Simulation summary

According to PBEsol, antifluorite Na<sub>2</sub>S has a softest optical mode frequency at q = 0 (negative if unstable) of 185.4 cm-1, an average κ<sub>L</sub> at 300 K of 6.052 W/m-K and a Tr(κ<sub>L</sub>)/3 at 300 K with zero isotopic mass variance of 6.070 W/m-K.
At the G₀W₀@HSE06 level, tetragonal VCsO<sub>2</sub> (I-42d) (start: HSE06) shows a HSE06+G0W0 band gap of 3.34 eV, a minimum direct quasiparticle gap within a single spin channel (G_0W_0, HSE06 starting point) of 3.71 eV, an exchange splitting of the conduction band minimum from G0W0 on top of HSE06 of 0.00 eV and a splitting between majority- and minority-spin valence band edges in HSE06-based G0W0 of 0.00 eV.
At the r²SCAN+U level, orthorhombic Co<sub>2</sub>Ag<sub>3</sub>F<sub>7</sub> (Fmm2) shows a largest atomic magnetic moment of 2.61 μB, a spontaneous magnetization of 0.00 T and an E(lowest non-FM order) − E(FM) of -46 meV per magnetic atom.
According to optB88-vdW, orthorhombic In<sub>2</sub>Cu<sub>9</sub>Au (Cmmm) (under an applied pressure of 6 GPa) has a calculated band-gap energy of 0.00 eV.
At the r2SCAN level, hexagonal KGe<sub>3</sub>TaO<sub>9</sub> (P-6c2) shows a maximum thickness-mode coupling k_t² for longitudinal bulk acoustic waves of 0.0 %, a piezoelectric charge coefficient d<sub>33</sub> along the direction of its maximum of 0.7 pC/N, a maximum longitudinal piezoelectric constant e<sub>33</sub> of 0.06 C m⁻², a largest transverse piezoelectric stress coefficient e<sub>31</sub>,f of a film clamped in plane of 0.07 C m⁻², a largest g<sub>33</sub> over all crystal orientations of 9.0 mV m/N and a maximum piezoelectric energy-harvesting FOM (e<sub>31</sub>,f)²/(ε_0ε_r) of 0.1 GPa.
According to r²SCAN+rVV10, orthorhombic GeIBr (Pnma) (remark: without LO-TO splitting) has a top zone-centre optical mode of 182 cm-1.
According to r²SCAN+rVV10, K2CrCl4 (P21/c) has a calculated band-gap energy of 1.79 eV.
At the HSE06 level, trigonal MnK<sub>2</sub>F<sub>6</sub> (P-3m1) shows a calculated band-gap energy of 5.67 eV.
According to PBE+D3(BJ), a sheet of WMoTe4 (Pmn21) (2 layers) has a WF of 4.41 eV.
According to r²SCAN+rVV10, cubic GaLiH<sub>4</sub> (P-43m) has a net magnetization of 0.00 μB per atom.
At the HSE06 level, tetragonal SiTe<sub>2</sub> (I-42d) shows a calculated band-gap energy of 1.55 eV.
According to PBEsol, trigonal AlB<sub>2</sub>N<sub>2</sub>P (P3m1) (biaxially strained by +1.5% in the (0001) plane) has a softest optical mode frequency at q = 0 (negative if unstable) of 157.5 cm-1.
At the PBEsol level, hexagonal Cu<sub>2</sub>La (P6/mmm) (under an applied pressure of 10 GPa) shows a relative change in volume ΔV/V<sub>0</sub> of -10.58 %.
At the r2SCAN level, monoclinic HgBa<sub>2</sub>O<sub>2</sub>I<sub>2</sub> (C2/m) shows a theoretical density of 6.11 g/cc, an energy relative to competing phases of -90 meV/atom and an E<sub>coh</sub> of 3.84 eV atom⁻¹.
At the optB86b-vdW level, hexagonal SnKN (P6<sub>3</sub>mc) shows a formation enthalpy of -0.17 eV atom⁻¹.
According to r2SCAN, Os4Be2Si3 (Amm2) has a formation enthalpy of -0.38 eV atom⁻¹.
According to PBEsol, hexagonal TiB<sub>2</sub> has a cell parameter a of 3.018 angstrom, a cell parameter along the c axis of 3.184 angstrom, a theoretical density of 4.593 g/cc, a mean nearest-neighbor separation of 1.948 angstrom and a mean separation ⟨d⟩ between titanium and its 12 closest neighbors of 2.360 angstrom. In experiments on TiB2 (P6/mmm), a = 3.03, c = 3.23 Å and the density is 4.5 g/cm³ (whisker).
At the r²SCAN+D3(BJ) level, hexagonal H<sub>2</sub>CdO<sub>2</sub> (biaxially strained by +1% in the (0001) plane) shows a calculated band-gap energy of 2.15 eV. When H2CdO2 (P-3m1) is measured, the band gap is 4.45 eV (nanostructure, 40 nm, optical absorption).
At the PBE level, tetragonal FeLi<sub>2</sub>KO<sub>4</sub> (I-42m) shows a net magnetization of 0.38 μB per atom.
According to LDA, tetragonal CdCs<sub>2</sub>Cl<sub>4</sub> (I4/mmm) has a net magnetization of 0.00 μB per atom.
At the PBEsol level, orthorhombic FeCo(100) (Cmmm) (8.3-Å-thick slab) shows a mean nearest-neighbor separation of 2.360 angstrom, a film thickness (nucleus to nucleus) of 6.886 angstrom and a minimum nearest-neighbour distance of 2.334 angstrom.
At the PBE level, B1 YS shows a volume of 21.1 Å³/atom. In experiments on it, the volume is 20.65 Å³/atom (diffraction).
At the PBE level, ZrNi3 (Pmmn) shows a theoretical density of 8.34 g/cc, an energy relative to competing phases of 44 meV/atom, an E<sub>coh</sub> of 5.55 eV atom⁻¹ and a density of states at the Fermi level of 0.47 per eV per atom. Experimentally, ZrNi3 (P63/mmc) has a density of 8.3 g/cm³.
At the an independent-particle absorption spectrum (r²SCAN+rVV10, shifted to HSE06's gap) level, rhombohedral CuBa<sub>2</sub>SbF<sub>2</sub> (R3m) shows a birefringence Δn at 589 nm of 1.016, a n at 589 nm of 3.24 and a calculated blueshift of the optical absorption onset from the electronic band gap of 0.17 eV.
According to r2SCAN, cubic Al<sub>2</sub>MgLi (F-43m) has a formation enthalpy of -0.01 eV atom⁻¹.
At the GW (G₀W₀@PBE) level, tetragonal ordered Cd<sub>0.5</sub>Zn<sub>0.5</sub>Se (P-4m2) shows a calculated band-gap energy of 1.57 eV. Experimentally, Cd0.5Zn0.5Se (alloy, F-43m) has a band gap of 2.1 eV (experimental value quoted from Adachi's 2009 compilation).
At the r2SCAN level, Sc2Fe2SiP (Pmc21) shows a largest atomic magnetic moment of 2.59 μB, a spontaneous magnetization of 0.57 T, an absolute spin polarisation at the Fermi level of 35 % and an E(lowest non-FM order) − E(FM) of 6 meV per magnetic atom.
At the r2SCAN level, rhombohedral Pt<sub>2</sub>YLu<sub>2</sub> (R-3) shows a net magnetization of 0.00 μB per atom.
At the r2SCAN level, TaH2 (P63mc) shows a volume of 7.7 Å³/atom.
According to vdW-DF-C09, substitutional P on the Ge site (site 4 of 4) in trigonal Si<sub>3</sub>Ge<sub>2</sub>Sn (P3m1) (1/12 substitution) (remark: doubtful: it includes the strain energy of another functional's geometry) has a substitution energy E<sub>sub</sub> of 0.59 eV.
According to r2SCAN, orthorhombic TiRb<sub>2</sub>O<sub>3</sub> (Cmcm) (spin-unpolarized) has a theoretical density of 3.53 g/cc and an E<sub>coh</sub> of 5.05 eV atom⁻¹.
At the r²SCAN+rVV10 level, tetragonal ZnMn<sub>2</sub>As<sub>2</sub> (P4<sub>2</sub>/nmc) shows a largest atomic magnetic moment of 3.91 μB, a spontaneous magnetization of 0.00 T and an E(lowest non-FM order) − E(FM) of -435 meV per magnetic atom.